Simulation summary

[r2SCAN] Mg₅S₂Se₃TeZn (space group P1): hole effective mass (harmonic mean over directions) = 0.700 mₑ, ω_max(Γ) of the simulation cell = 325.6 1/cm, Mg₅ZnS₃Se₃–Mg₅ZnTe₃Se₃ mixing energy (R3 endmembers as reference) = 1.822 meV/atom
[r2SCAN+SOC] BiHgNaS₄ (space group I4̄): hole effective mass (harmonic mean over directions) = 0.897 mₑ
[rSCAN] In₃O₁₄ScSi₄ (space group R3̄m): hole effective mass (harmonic mean over directions) = 1.315 mₑ
[r2SCAN] CuNaS (space group P4/nmm): hole effective mass (harmonic mean over directions) = 0.563 mₑ
[PBEsol] BePb3Te3S (space group R3m): hole effective mass (harmonic mean over directions) = 0.335 mₑ
[TM] AlGaN₆Sc₄ (space group Amm2): hole effective mass (harmonic mean over directions) = 0.342 mₑ
[vdW-DF2] KNbO₄Rb₂ (space group I4̄2m): hole effective mass (harmonic mean over directions) = 3.381 mₑ
[r2SCAN] Cd₆MgTe₇ (space group R3m): hole effective mass (harmonic mean over directions) = 0.271 mₑ
[PBEsol+D3(BJ)] F₆GaK₂Li (space group Fm3̄m), under 5 GPa pressure (remark: doubtful): hole effective mass (harmonic mean over directions) = 2.431 mₑ
[PBEsol] Sr2MgSb2 (space group Cmc21): hole effective mass (harmonic mean over directions) = 0.398 mₑ, G_H = 19.67 GPa, Hill Young's modulus E_H = 49.27 GPa, Hill-averaged Poisson ratio = 0.253, longitudinal wave velocity of the polycrystalline aggregate = 3.652 km s⁻¹
[PBEsol] LiZnAs (space group P4/nmm): hole effective mass (harmonic mean over directions) = 0.252 mₑ, G_H = 21.34 GPa, Hill Young's modulus E_H = 55.74 GPa, C11 = 126.6 GPa, C12 = 4.03 GPa
[PBEsol] BrClH₂O₂Rb₄ (space group Pm) (remark: doubtful): hole effective mass (harmonic mean over directions) = 9.280 mₑ
[PBEsol] KPb₂RbSb₂ (space group P3m1): hole effective mass (harmonic mean over directions) = 0.298 mₑ, G_H = 10.99 GPa, Hill Young's modulus E_H = 27.88 GPa, C11 = 37.63 GPa, C12 = 14.87 GPa
[r2SCAN] Cu₂Ga₂STe₃ (space group C2): hole effective mass (harmonic mean over directions) = 0.243 mₑ, ω_max(Γ) of the simulation cell = 300.8 1/cm
[PBEsol] SnSe (space group I4/m): hole effective mass (harmonic mean over directions) = 0.267 mₑ; vs lab value: SnSe (orthorhombic, distorted NaCl, Pnma): hole mass = 0.15 m_e
[PBEsol+D3(BJ)] Bi₂O₂Se (space group I4/mmm): hole effective mass (harmonic mean over directions) = 0.466 mₑ; vs lab value: hole mass = 0.3 m_e (single crystal, transverse, ARPES)
[HISS] ordered In₀.₅Ga₀.₅Sb (space group Cm): hole effective mass (harmonic mean over directions) = 0.109 mₑ; vs lab value: In0.5Ga0.5Sb (alloy, F-43m): hole mass = 0.37 m_e (polycrystal, 1.3e+20 carriers per cm³, 300 K, p-type, infrared reflectivity)
[MVS] Cl₆PbRbSb (space group P312): hole effective mass (harmonic mean over directions) = 3.355 mₑ
[PBEsol] N₄Rb₂TiW (space group I4̄), +2% biaxial (001) strain at constant perpendicular cell length: hole effective mass (harmonic mean over directions) = 0.665 mₑ, strain energy = 5.603 meV/atom, mean in-plane stress (negative in compression) = 2.300 GPa
[PBEsol] AlAs₂Ga₄P₃ (space group Imm2): hole effective mass (harmonic mean over directions) = 0.299 mₑ, G_H = 47.53 GPa, Hill Young's modulus E_H = 118.8 GPa, Hill-averaged Poisson ratio = 0.249, Vickers hardness predicted by an empirical model = 7.178 GPa
[r2SCAN+rVV10] Cu₂GaInO₄ (space group C2/m) (remark: doubtful): hole effective mass (harmonic mean over directions) = 2.897 mₑ
[PBEsol] ordered Hf₀.₂₅Zr₀.₇₅O₂ (space group C2/m), in the unit cell of HfTi₃O₈ (remark: doubtful: a control may not isolate what it is meant to, or may not be quite as described): hole effective mass (harmonic mean over directions) = 1.516 mₑ
[r2SCAN] Ag4Si2TeSSe4 (space group Pmc21), 2 + 2 superlattice (remark: doubtful): hole effective mass (harmonic mean over directions) = 0.563 mₑ
[r2SCAN] Lu2TeSeH2 (space group P-6m2), 1 + 1 superlattice: hole effective mass (harmonic mean over directions) = 0.207 mₑ
[WC] S₂Se₂SiSn (space group C2): hole effective mass (harmonic mean over directions) = 0.758 mₑ
[r2SCAN+D4] Cd₇S₄Se₃ (space group R3m): hole effective mass (harmonic mean over directions) = 0.395 mₑ
[r2SCAN] gurimite (Ba₃O₈V₂), (0001) in-plane biaxial strain of +1%: hole effective mass (harmonic mean over directions) = 2.322 mₑ, strain energy = 1.037 meV/atom, mean in-plane stress (negative in compression) = 1.236 GPa
[r2SCAN] Ga2Al4P5As (space group Cm), +3% biaxial strain in the (001) plane, other dimensions held: hole effective mass (harmonic mean over directions) = 0.310 mₑ, strain energy = 22.60 meV/atom, mean in-plane stress (negative in compression) = 5.512 GPa
[r2SCAN] NbO₆Rb₂Ta (space group Imm2), shear strain of +3.38% between the [010] and [100] directions (remark: doubtful): hole effective mass (harmonic mean over directions) = 1.654 mₑ
[PBEsol] AgAuN₂O₆ (space group P2) (remark: doubtful): hole effective mass (harmonic mean over directions) = 1.756 mₑ
[PBEsol] Al₂As₅Ga₄P (space group Cm): hole effective mass (harmonic mean over directions) = 0.183 mₑ, G_H = 42.14 GPa, Hill Young's modulus E_H = 105.9 GPa, ω_max(Γ) of the simulation cell = 370.7 1/cm, Ga₂AlP₃–Ga₂AlAs₃ mixing energy (Cmc21 endmembers as reference) = 6.505 meV/atom, Hill-averaged Poisson ratio = 0.256
[rVV10] C2N2S3 (space group Pnma): hole effective mass (harmonic mean over directions) = 2.742 mₑ